DFT results

[GGA-PBEsol] hexagonal Ti3Ir2Si3 (titanium iridium silicide) (#189) (remark: without LO-TO splitting): highest phonon wavenumber at q = 0 (without LO–TO splitting) = 454 1/cm
[optB88-vdW] SrFe2As2 (I4/mmm) (remark: without LO-TO splitting): highest phonon wavenumber at q = 0 (without LO–TO splitting) = 282 1/cm [experiment: highest zone-centre phonon = 264 cm⁻¹ (tetragonal ThCr2Si2 type, 300 K, polarized Raman scattering)]
[DFT-LDA] trigonal Mg2Al2S3Te2 (#164) (remark: without LO-TO splitting): highest phonon wavenumber at q = 0 (without LO–TO splitting) = 563 1/cm
[MACE-MPA-0 (machine-learned potential)] cubic intermetallic MnCu2Ga (#225), initially in the Fm-3m phase (remark: without LO-TO splitting): highest phonon wavenumber at q = 0 (without LO–TO splitting) = 198 1/cm